formula, space group, system, method, remark, result, lab value
Sr2MgWO6(100) surface, I4/m, "O termination above O, from the bulk band edges", HSE06 hybrid DFT, -, surface IP 7.3 eV, -
La4Zn4Al3In, Pm, -, r²SCAN+SOC, -, D(E) averaged from about 0.4 eV below to about 0.4 eV above E_F 0.525 states/eV per atom, -
AsTeSe3, P21/m, -, r²SCAN+rVV10, -, formation enthalpy 0.0 eV/atom, -
Ba2AgAuAs2(11-20) surface, P-6m2, 9.1 Å film, DFT-LDA, -, surface IP 3.7 eV, -
TaPd6Ga, P4/mmm, -, r2SCAN meta-GGA, -, unsigned quadrupole coupling constant (QCC) of Ga 1.79 MHz; maximum gallium nuclear quadrupole resonance (NQR) frequency 0.896 MHz, -
Sc3Ni8Ga4, Fm-3m, -, r2SCAN meta-GGA, -, formation enthalpy -0.5 eV/atom, -
AgCuIn2S4, I-4, -, r2SCAN meta-GGA, -, average atomic basin volume of silver from Bader analysis 22.2 Å^3; average atomic basin volume of copper from Bader analysis 14.4 Å^3; average atomic basin volume of indium from Bader analysis 19.1 Å^3; average atomic basin volume of sulfur from Bader analysis 27.0 Å^3, -
hexagonal GeSe, -, -, r²SCAN+rVV10, -, elastic shear modulus 22.3 GPa; elastic modulus (E) 54.7 GPa; Poisson's ratio 0.23; mass per unit volume 5.31 g/cm³; bulk modulus B 25.6 GPa; A^U 3.3, "GeSe (Pnma): density = 5.6 g/cm³, bulk modulus = 37.9 GPa"
CoRu4Ir4, I4/mmm, -, r2SCAN meta-GGA, -, "optical dielectric constant (real part, 633 nm) -27; imaginary permittivity ε″ at 633 nm 45", -
NiZn2, Cmcm, -, "PBEsol, Reuss's bound at 300 K", -, Reuss-averaged bulk modulus at room temperature (PBEsol) 138.4 GPa, -
MgCu2S2, P-3m1, -, PBEsol+D3, -, formation enthalpy -0.7 eV/atom, -
Zr2CoIr3Si4, P-4m2, -, r2SCAN meta-GGA, -, computed electronic band gap 0.0 eV, -
GeP, P63/mmc, -, r2SCAN meta-GGA, -, net spin moment 0.0 μ_B/atom, -
Mg2MnNbO6, P1, at 600 K, r²SCAN+U, -, a-axis phonon thermal conductivity κ_ph 4.3 W/(m·K); b-direction phonon thermal conductivity k_ph 4.0 W/(m·K); lattice thermal conductivity along the c axis 4.2 W/(m·K), -
AuMg4, I4/mmm, -, HSEsol, doubtful: it relaxed to a cell whose proportions differ from the given one's by over 8%, D(E) averaged from about 0.2 eV below to about 0.2 eV above E_F 0.283 states/eV per atom, -
HfTi6Sn4, R-3m, -, r2SCAN meta-GGA, -, elastic shear modulus 45.0 GPa; elastic modulus (E) 119 GPa; Poisson's ratio 0.32; mass per unit volume 7.33 g/cm³; bulk modulus B 109 GPa; A^U 2.1, -
Sr3Ag4Au2, C2/m, -, r2SCAN meta-GGA, -, partial DOS of Sr 4d states at E_F per eV and Sr atom 0.39; partial DOS of Ag 4d states at E_F per eV and Ag atom 0.026; partial DOS of Au 5d states at E_F per eV and Au atom 0.040, -
Y2Ag2SiGe, P-6m2, 1 + 1 superlattice, PET-MAD-S 1.6 (machine-learned potential), -, formation enthalpy -0.6 eV/atom, -
K2Sn(NH2)6, R-3, -, r²SCAN shifted to the HSE06 gap, -, long-wavelength refractive index 1.61; optical dielectric constant 2.61; optical constant n at 589 nm 1.64; double refraction at long wavelengths 0.037; optical anisotropy Δn (589 nm) 0.048; Abbe no. 34, -
Ti4GaSi7, I-4m2, -, r2SCAN meta-GGA, -, reflectivity at 450 nm 51 %; reflectivity at 550 nm 53 %; reflectivity at 633 nm 53 %; reflectivity at 650 nm 53 %, -
InAlS3, Cmc21, at 600 K, r²SCAN+rVV10, -, phonon frequency below which 50% of the heat is carried for a grain size of 100 nm 67 cm-1; phonon frequency below which 90% of the heat is carried for a grain size of 100 nm 157 cm-1, -
CsNiThSe3, P-1, -, r²SCAN+rVV10, -, mean atomic volume 31 A^3/atom, -
Sr3LaCu4O8, Pmc21, -, r2SCAN meta-GGA, -, effective hole mass parallel to b 0.33 m₀; m_h* (∥ c) 0.33 m₀; effective mass of holes in the a direction 3.0 m₀, -
orthorhombic Pd3Te2(010) on SiO2(001) (I-42d), -, -, r²SCAN+rVV10 with HSE06 band edges, this method failed a lab check: a barrier's change between two metals on one substrate, n-type Schottky barrier 3.83 eV; p-type Schottky barrier 4.00 eV, -
PbMgSn2Br8, P2/m, -, r²SCAN shifted to the HSE06 gap + SOC, -, computed absorption onset energy minus bandgap 0.05 eV; direct optical absorption onset E_onset at 10 μm⁻¹ 3.06 eV; direct optical absorption coefficient α at λ = 589 nm 0.00 per μm; photovoltaic efficiency limit of a 0.5 μm film from direct optical transitions 8.3 %, -
Sr2PdPtO6, R-3, -, r2SCAN meta-GGA, -, mean vibrational wavenumber of the Sr sublattice 143 cm-1; mean vibrational wavenumber of the Pd sublattice 228 cm-1; mean vibrational wavenumber of the Pt sublattice 177 cm-1; mean vibrational wavenumber of the O sublattice 375 cm-1, -
1T-PtS2, -, "P_S, in the growth that favours it most", r²SCAN+rVV10 with HSE06 band edges, -, defect formation energy at mid-gap 1.19 eV, -
TiCoNiGa, I-4m2, at 4 GPa, DFT (PBEsol), -, minimum optical phonon frequency ω_min at the Γ point (imaginary modes negative) 169.3 cm-1, -
amorphous Ge25Se38Te37, -, -, r²SCAN+rVV10, a learned potential made the glass, average Born effective charge of Ge 2.32 e; average Born effective charge of Se -1.41 e; average Born effective charge of Te -0.14 e, -
Ta5Cr4Ru, P4/mmm, -, r2SCAN meta-GGA, -, mean atomic volume 15 A^3/atom, -
RbK2LuBr6, R3, -, rev-vdW-DF2, -, formation enthalpy -2.1 eV/atom, -
C14 NbMn2, -, -, r2SCAN meta-GGA, -, single-crystal elastic constant C11 243 GPa; single-crystal elastic constant C12 25.7 GPa; single-crystal elastic constant C13 54.0 GPa; single-crystal elastic constant C33 258 GPa; single-crystal elastic constant C44 94.0 GPa, -